Simulation summary

At the DFT-PBEsol level, the Mo-Ir-Al compound MoIr3Al2 (P4/mmm) shows a volume of 14 Å³ per atom. At the DFT (r2SCAN) level, AgAsSeS (Pm) shows a mean phonon frequency (Ag) of 59 cm-1, a mean phonon frequency (As) of 151 cm-1, a mean phonon frequency (Se) of 125 cm-1 and a mean phonon frequency (S) of 204 cm-1. According to hybrid DFT (HSE06), the tungsten molybdenum sulfide WMoS4 (Pmm2) has a calculated least direct gap of 2.20 eV and a calculated band gap with spin-orbit coupling of 1.76 eV. Experiment gives WMoS4 (alloy, P63/mmc) a smallest direct gap of 1.92 eV (80 K, reflectance) and a band gap of 1.4 eV (photoluminescence at ambient conditions). According to r2SCAN+rVV10, RbLiAcCl5 (C2/c) has an energy above hull of 130 meV/atom, a cohesive energy of 4.09 eV/atom, a density of 3.14 g/cm³ and a formation energy with spin-orbit coupling of -2.482 eV/atom.